{"formula": "NbPt2Cu", "sg": "I4/mmm", "xc": "DFT (r2SCAN)", "volume per atom [Å³/atom]": 14.8}
{"formula": "6R-TaSe2", "xc": "rVV10", "volume per atom [Å³/atom]": 22.7, "measured": "TaSe2 (P63/mmc): volume 21.75 Å³/atom (diffraction)"}
{"formula": "TaNbMo10", "sg": "C2/m", "xc": "SOGGA", "volume per atom [Å³/atom]": 15.5}
{"formula": "PtSi2As4", "sg": "P-3", "xc": "r2SCAN+rVV10", "volume per atom [Å³/atom]": 21.2}
{"formula": "YNi2Si2", "sg": "I4/mmm", "case": "-2% equibiaxial strain in (110)", "xc": "DFT (LDA)", "volume per atom [Å³/atom]": 13.8, "measured": "unstrained YNi2Si2 (I4/mmm): volume 14.97 Å³/atom (diffraction)"}
{"formula": "ZrCoGe", "sg": "Pnma", "case": "-2% uniaxial strain along [010]", "xc": "PET-OMAD-S (machine-learned potential)", "volume per atom [Å³/atom]": 14.9}
{"formula": "V3CrN4", "sg": "R-3m", "xc": "DFT-PBEsol", "volume per atom [Å³/atom]": 8.5}
{"formula": "Ta2MoSi2C5", "sg": "P3m1", "case": "P3m1 atomic arrangement with 36% mixed pairs", "xc": "DFT-PBEsol", "volume per atom [Å³/atom]": 12.2}
{"formula": "Y6P2TeS3", "sg": "C2/m", "xc": "DFT (r2SCAN)", "volume per atom [Å³/atom]": 23.1}
{"formula": "La2NiPt4Sn3", "sg": "P-4m2", "xc": "DFT (r2SCAN)", "volume per atom [Å³/atom]": 21.6}
{"formula": "Ti3ON", "sg": "Imm2", "xc": "DFT (r2SCAN)", "volume per atom [Å³/atom]": 11.2}
{"formula": "TaTe4", "sg": "P4/mcc", "xc": "DFT-PBEsol", "volume per atom [Å³/atom]": 28.8, "measured": "TaTe4 (P4cc): volume 28.89 Å³/atom (diffraction)"}
{"formula": "Cu2Al", "sg": "C2/c", "xc": "DFT-PBEsol", "volume per atom [Å³/atom]": 12.4}
{"formula": "Sc2GaF9", "sg": "P-3m1", "case": "-2.4% uniaxial strain parallel to [0001]", "xc": "PET-MAD-S 1.6+D3(BJ) (machine-learned potential)", "volume per atom [Å³/atom]": 15.2}
{"formula": "PdAl", "sg": "Cmcm", "xc": "PET-MAD-S 1.6 (machine-learned potential)", "volume per atom [Å³/atom]": 14.9}
{"formula": "SrAg6Zn2", "sg": "P4/mmm", "xc": "DFT (r2SCAN)", "volume per atom [Å³/atom]": 19.4}
{"formula": "Lu2SSeH2", "sg": "P-3m1", "xc": "SCAN", "volume per atom [Å³/atom]": 14.6}
{"formula": "MoMn2", "sg": "Fd-3m", "xc": "DFT (r2SCAN)", "volume per atom [Å³/atom]": 13.7}
{"formula": "Na3TaS4", "sg": "P-43m", "xc": "DFT (LDA)", "volume per atom [Å³/atom]": 38.0}
{"formula": "Sn2GePb5", "sg": "Cmm2", "xc": "hybrid DFT (HSE06)", "volume per atom [Å³/atom]": 37.5}
{"formula": "CuInTeS", "sg": "R3m", "xc": "r2SCAN+rVV10", "volume per atom [Å³/atom]": 25.5}
{"formula": "Ba2MgAg3Al4", "sg": "P-4m2", "xc": "DFT (r2SCAN)", "volume per atom [Å³/atom]": 24.4}
{"formula": "LaZnGa", "sg": "Ima2", "xc": "r2SCAN+SOC", "volume per atom [Å³/atom]": 22.5}
{"formula": "Sc9In3O2", "sg": "P-3m1", "xc": "DFT (r2SCAN)", "volume per atom [Å³/atom]": 19.1}
{"formula": "ScPd2Si2", "sg": "I4/mmm", "xc": "SevenNet-l3i5 (machine-learned potential)", "volume per atom [Å³/atom]": 16.4}
{"formula": "Bi3As5Te6", "sg": "Pm", "case": "-1% equibiaxial strain in (001)", "xc": "DFT (r2SCAN)", "volume per atom [Å³/atom]": 30.3}
{"formula": "GaSnAsO6", "sg": "P-31c", "xc": "DFT (r2SCAN)", "volume per atom [Å³/atom]": 10.2}
{"formula": "PbMgGe2Cl8", "sg": "P-1", "xc": "r2SCAN+rVV10", "volume per atom [Å³/atom]": 26.6}
{"formula": "YCoH6", "sg": "R-3m", "xc": "rVV10", "volume per atom [Å³/atom]": 7.5}
{"formula": "Gd2TaO5", "sg": "P4_2/m", "xc": "DFT (r2SCAN)", "volume per atom [Å³/atom]": 14.1}
{"formula": "Ag2CuSn9", "sg": "C2/m", "xc": "PET-OMat-S (machine-learned potential)", "volume per atom [Å³/atom]": 25.4}
{"formula": "BiInS", "sg": "C2/m", "xc": "optB86b-vdW", "volume per atom [Å³/atom]": 29.4}